Within r2SCAN, trigonal yttrium oxyselenide [P-3m1] is found to have a static dielectric constant of 14. Within r2SCAN, the H_{i}–H_{i} center in sinoite (disilicon dinitride oxide) is found to have a binding energy (positive if they attract) (H_i(+1) + H_i(+1) → H_i–H_i(+2)) of -0.84 eV and a binding energy (positive if they attract) (H_i(-1) + H_i(+1) → H_i–H_i(0)) of 3.34 eV. In experiments on Sc2O3 (Ia-3), the volume is 11.89 Å³/atom (296 K, diffraction). Within r2SCAN, B-type scandium(III) oxide is found to have a volume of 11 Å³/atom. tetragonal In2SiTe [I-42d] was studied in AMSET without the carriers' screening of phonons (r2SCAN's bands fitted to HSE06's, with spin-orbit coupling), where its share of polar phonons in the pure crystal's scattering of holes at 900 K equals 89 %, its ratio of the best axis's peak power factor with holes at 900 K by AMSET to the worst axis's at that doping equals 1.1, its peak power factor with holes at 900 K by AMSET along the best axis equals 33.8 μW/(cm K²), its conductivity with 10¹⁹ holes per cm³ at 900 K by AMSET equals 60 S/cm and its mobility with 10¹⁹ holes per cm³ at 900 K by AMSET equals 38 cm²/(V s). tetragonal K2TaF6 [P42/mnm] was studied in r2SCAN shifted to the HSE06 gap, where its refractive index at long wavelengths equals 1.40, its electronic permittivity equals 1.96, its refractive index at 589 nm equals 1.42, its birefringence at long wavelengths equals 0.014, its birefringence at 589 nm equals 0.025 and its onset of direct absorption at 1 per μm equals 6.66 eV. Within r2SCAN+SOC, monoclinic Ca2AgTaO6 [P21/m] (remark: The undoped crystal's own electrons and holes change the coefficient by 10 μV/K or more up to 10¹⁸ per cm³ at 600 K and up to 10¹⁹ at 900 K, and the second set's often at heavier doping and lower temperature too. Those values, of which some even have their sign reversed, hang on the gap, and on giving electrons and holes the same relaxation time. r2SCAN usually makes a gap too narrow. HSE06 gives these bands a gap of 1.67 eV) is found to have a undoped conductivity over relaxation time (600 K) of 0.0041 ×10¹⁸ per Ω m s and a undoped conductivity over relaxation time (900 K) of 0.10 ×10¹⁸ per Ω m s. tetragonal lithium calcium germanate [I-42m] was studied in r2SCAN (remark: signs depend on the cell's orientation), where its second-harmonic coefficient (d14) equals -0.77 pm/V. Within r2SCAN with HSE06 band edges, the V_{N} defect in wurtzite-derived Mg2PN3 (8b site (0.14, 0.2, 0.55), under growth conditions most favorable to the defect) (remark: further charges may be stable) is found to have a formation energy with Fermi level in mid gap of 2.54 eV. tetragonal MgV4O9 [P4/n] was studied in r2SCAN+U, where its gap slope with pressure equals -14.9 meV/GPa, its theoretical gap slope with log volume equals 1.11 eV, its theoretical least direct gap slope with log volume equals 1.01 eV, its log moment slope with log volume equals 0.19 and its hydrostatic bulk modulus equals 74.9 GPa. orthorhombic Pd5Zn2P [Pbam] was studied in r2SCAN, where its mean Bader basin volume (Pd) equals 15.8 Å³, its mean Bader basin volume (Zn) equals 11.1 Å³ and its mean Bader basin volume (P) equals 12.9 Å³. Within r2SCAN+U, monoclinic NiCrO4·H2O [C2/c] is found to have a mean on site force constant (Ni) of 197 N/m, a mean on site force constant (Cr) of 985 N/m, a mean on site force constant (O) of 332 N/m and a mean on site force constant (H) of 244 N/m. Within r2SCAN, RbLiSO4 [P21/c] is found to have an energy above hull of 0.0 meV/atom, a cohesive energy of 4.43 eV/atom and a density of 2.98 g/cm³.